LDA gives PdRu₆Sn₄ [P3m1] a mean density of states in a window of roughly ±0.4 eV centred on EF of 1.022 states/eV per atom, a max. atomic spin moment ms of 0.000 μ_B and a spin polarization around the Fermi energy of -3.16 %. r²SCAN gives Ba₂MgPt₃Sn₄ [P4̄m2] a DOS at EF of 0.45 per eV per atom. HSE06 + spin-orbit coupling gives Al₀.₈₇₅Ga₀.₁₂₅As₀.₀₆₂₅Sb₀.₉₃₇₅/GaSb₀.₈₁₂₅As₀.₁₈₇₅, strained to InAs (001) a conduction band discontinuity ΔEc (positive if higher in the second layer) of -0.623 eV, a valence band discontinuity ΔEv (positive if higher in the first layer) of -0.362 eV, a computed band gap of the first layer of 1.406 eV and a computed band gap of the second layer of 0.422 eV. r²SCAN gives the (211) surface of pyrochlore Lu2Ge2O7 [Fd-3m] a surface energy σ of 1.67 J/m². r²SCAN gives Y₅Au₂Bi [I4/mcm] an avg. Bader vol. (Y) of 19.1 Å3, an avg. Bader vol. (Au) of 36.6 Å3 and an avg. Bader vol. (Bi) of 45.8 Å3. r²SCAN predicts that Pd₂Te₃ [P3̄m1] has a cell length a of 4.114 angstrom, a c of 16.14 angstrom, a crystal density of 8.364 g/cm3, a ⟨dNN⟩ of 2.748 angstrom and a shortest nearest-neighbor distance of 2.727 angstrom. r²SCAN predicts that the (100) surface of MgZnGe [Pnma] has a r2SCAN E_ads(CH₄, molecular) of -0.09 eV. PBEsol gives theta-aluminum(III) oxide a frequency of the lowest Γ-point optical mode (negative values denote imaginary frequencies) of 186.0 1/cm, an average high-frequency dielectric constant of 3.204 and a zero-frequency electronic refractive index (directional average) of 1.790. Measurements on Al2O3 (phase not stated) find an electronic permittivity of 3.1 (square of refractive index) and a refractive index of 1.768 (single crystal, at 589.3 nm, 300 K). r²SCAN+rVV10 predicts that Zr₀.₃₆Hf₀.₂₆La₀.₂₆Mg₀.₁₂O₁.₇₅ glass (remark: a learned potential made the glass) has a mean Born effective charge of hafnium of 4.84 e, a mean Born effective charge of lanthanum of 4.24 e, a mean Born effective charge of magnesium of 2.13 e, a mean Born effective charge of oxygen of -2.51 e and a mean Born effective charge of zirconium of 4.94 e. r²SCAN gives Heusler ScNi₂In a reflection dip wavelength λ_dip of 470 nm and a reflectivity at the dip of 38 %. the RPA on formation and cohesion (on r²SCAN's orbitals) predicts that SrAl2O4 [P21] has a RPA cohesive energy of 5.93 eV/atom and an ACFDT-RPA formation energy of -3.39 eV/atom. As measured, it has a formation enthalpy of -2325 kJ/mol (298 K, Barin's thermochemical tables). r²SCAN gives Ni3Al4Ge3 [Im-3m] a crystal density of 5.62 g/cm3, an energy relative to the most stable decomposition products of 280 meV per atom, an atomization energy per atom of 4.17 eV/atom and a DOS at the Fermi level of 0.44 per eV per atom.